Calculated properties

According to r2SCAN, CuPdP2O7 [C2/c, No. 15] has a bulk modulus B0 of 64 GPa.
According to r2SCAN, intermetallic MoRh2Pd [Pmmn, No. 59] has a bulk modulus B0 of 272 GPa.
According to r2SCAN, the yttrium iron palladium arsenide YFePdAs2 [P3m1, No. 156] has a bulk modulus B0 of 97 GPa.
According to r2SCAN, Hf3TiSb2As2 [P3m1, No. 156] has a bulk modulus B0 of 118 GPa.
At the r2SCAN level, RuCo2NiSi2 [P3m1] (remark: doubtful) shows a bulk modulus B0 of 234 GPa.
According to MACE-MPA-0 (machine-learned potential), Sr2PdH4 [I4/mmm] has a bulk modulus B0 of 38 GPa.
According to r2SCAN, intermetallic SrLaCd [I4/mmm, No. 139] has a bulk modulus B0 of 25 GPa.
At the PET-MAD-S 1.6 (machine-learned potential) level, TlAlPo2 [I4/mcm, No. 140] shows a bulk modulus B0 of 23 GPa.
According to r2SCAN, the thorium nickel boride Th2NiB10 [Pbam, No. 55] has a bulk modulus B0 of 214 GPa.
At the r2SCAN level, intermetallic Zr4ZnSn [P4/mcc, No. 124] shows a bulk modulus B0 of 107 GPa.
According to r2SCAN+rVV10, BaMnBiF [P4/nmm] has a bulk modulus B0 of 45 GPa.
At the r2SCAN+D3 level, delta-NbN shows a bulk modulus B0 of 334 GPa. When it is measured, the bulk modulus is 319 GPa (on a polycrystal).
At the r2SCAN+rVV10 level, the rubidium gallium selenide RbGaSe3 [Cc, No. 9] shows a bulk modulus B0 of 17 GPa.
At the r2SCAN level, the nickel sulfide NiS2 [Pnnm, No. 58] shows a bulk modulus B0 of 94 GPa. In experiments on NiS2 (vaesite, Pa-3), the bulk modulus is 109 GPa (isothermal, linear P-V fit to 4 GPa, static compression).
According to r2SCAN+U, the nickel oxide Ni5O8 [C2/m, No. 12] has a bulk modulus B0 of 170 GPa.
According to r2SCAN, the sodium barium aluminum hydride NaBaAlH6 [Pnma, No. 62] has a bulk modulus B0 of 34 GPa.